Task: estimate the DFT-HSE06 result for tetragonal F5Fr2Pd in #123.
Answer: calculated least direct gap 3.01 eV

Task: estimate the DFT-r2SCAN result for tetragonal AsSiV in #129.
Answer: resistivity at 300 K (a) 25 μΩ cm and resistivity at 300 K (c) 38 μΩ cm

Q: What does DFT-r2SCAN give for orthorhombic FePt3 in #65?
A: The calculated band gap with spin-orbit coupling is 0.00 eV.

As measured, CuI (F-43m) has a volume of 29.08 Å³/atom (diffraction).
Task: estimate the r2SCAN+rVV10 result for gamma-copper(I) iodide.
Answer: volume 27 Å³ per atom

Q: What does r2SCAN+rVV10 give for Tl4ThTe4 in C2/m (at 300 K)?
A: The frequency below which heat is carried (50%) is 15 cm-1 and the frequency below which heat is carried (90%) is 87 cm-1.

Q: What does DFT-PBEsol give for the orthorhombic NiRh2Sr2(021) surface in #64?
A: The work function is 2.2 eV.

Q: What does r2SCAN+rVV10 give for tetragonal CaCoP in #129?
A: The permittivity at 633 nm (ε1) is 0.42 and the permittivity at 633 nm (ε2) is 12.

Task: estimate the PET-OMat-S (machine-learned potential) result for monoclinic Co2Ge4Hf3 in #12.
Answer: volume 16 Å³ per atom